Y5C [P-3m1] by r²SCAN → D_calc 4.44 g/cc, decomposition energy (negative if stable) 3 meV/atom, energy of cohesion 4.91 eV/atom, DOS(E_F) 0.63 per eV per atom
CoSi3P3 [P21] by r²SCAN → electron effective mass m* 0.81 m₀
stannite Cu2ZnGeS4 by r²SCAN → electric field gradient V_zz at S 12.5 ×10²¹ V/m², η of the EFG at S 0.37, abs(C_Q) for S 21.0 MHz, frequency of the uppermost S NQR line 10.7 MHz
Sc8Sn2SeS5 [Immm] by r2SCAN+SOC (remark: doubtful: it includes the strain energy of another functional's geometry) → mixing enthalpy with respect to Cmmm Sc4SnSe3 and Cmmm Sc4SnS3 16.75 meV/atom
BeSc2SiN4 [I-42m] by r²SCAN → c13 135.9 GPa, c33 263.5 GPa, c44 46.21 GPa, VRH Poisson's ratio 0.363, longitudinal sound velocity v_l (polycrystalline) 8.389 km/s, transverse sound velocity v_t of the polycrystalline aggregate 3.895 km/s
Cu2GeS3 [Imm2] by r²SCAN → 44 component of the elastic stiffness tensor in Voigt notation 51.9 GPa, 55 component of the elastic stiffness tensor in Voigt notation 50.1 GPa, 66 component of the elastic stiffness tensor in Voigt notation 23.2 GPa
PdTeS [C2/m] by r²SCAN → 11 component of the elastic stiffness tensor in Voigt notation 52.9 GPa, 12 component of the elastic stiffness tensor in Voigt notation 42.8 GPa, 13 component of the elastic stiffness tensor in Voigt notation 30.0 GPa, 22 component of the elastic stiffness tensor in Voigt notation 119 GPa, 23 component of the elastic stiffness tensor in Voigt notation 28.1 GPa, 33 component of the elastic stiffness tensor in Voigt notation 123 GPa
Cu3AgAl4O8 [R-3m] by HSE → theoretical VBM–CBM gap 3.27 eV
ScCrN2 [R-3m], at 300 K by r²SCAN → κ_L,a 46 W m-1 K-1, lattice thermal conductivity along the b axis 46 W m-1 K-1, κ_L along c 39 W m-1 K-1
cuprostibite (Cu2Sb) by r²SCAN → 11 component of the elastic stiffness tensor in Voigt notation 153 GPa, 12 component of the elastic stiffness tensor in Voigt notation 60.2 GPa, 13 component of the elastic stiffness tensor in Voigt notation 81.6 GPa, 33 component of the elastic stiffness tensor in Voigt notation 177 GPa, 44 component of the elastic stiffness tensor in Voigt notation 43.8 GPa, 66 component of the elastic stiffness tensor in Voigt notation 30.1 GPa
Ni(O2)2F2 [Pca21] by r2SCAN+rVV10 (remark: without LO-TO splitting) → highest-frequency Γ mode without LO–TO splitting 1529 cm⁻¹
Cd3Hg2S2Te3 [R3m] by Stillinger-Weber (force field) → Hill-averaged shear modulus G_H 20.86 GPa, Hill-averaged Young's modulus 54.74 GPa, c11 77.15 GPa, c12 34.41 GPa, c13 32.27 GPa, c33 84.59 GPa
ε-InSe, Re atom occupying a Se lattice site (site 1 of 2), 1 in every 16 substituted by HSE → theoretical largest eigenvalue gap in the neighborhood of the Fermi level 0.721 eV, theoretical electronic gap between occupied and empty levels 0.721 eV, total spin magnetic moment of the cell 3 μB, maximum local spin moment 2.593 μB; vs lab value: undoped InSe (P-6m2): band gap = 1.31 eV (4 K, near-band-edge photoluminescence peak)
monoclinic InVO4 [C2/m], Ge atom occupying an O lattice site (site 4 of 5), 1 in every 16 substituted by GGA-PBEsol → substitution energy E_sub 4.40 eV
Ti8Al4CN3 [P-3m1] by r²SCAN → V/N 13.3 A^3/atom
magnesium (0001) contact to 1L-MoSe2 by r2SCAN+rVV10 → unrelaxed W_sep 0.433 J/m^2, monolayer–substrate separation 2.82 Å, WF of the contact 3.96 eV, change in E_vac after adding the 2D layer 0.453 eV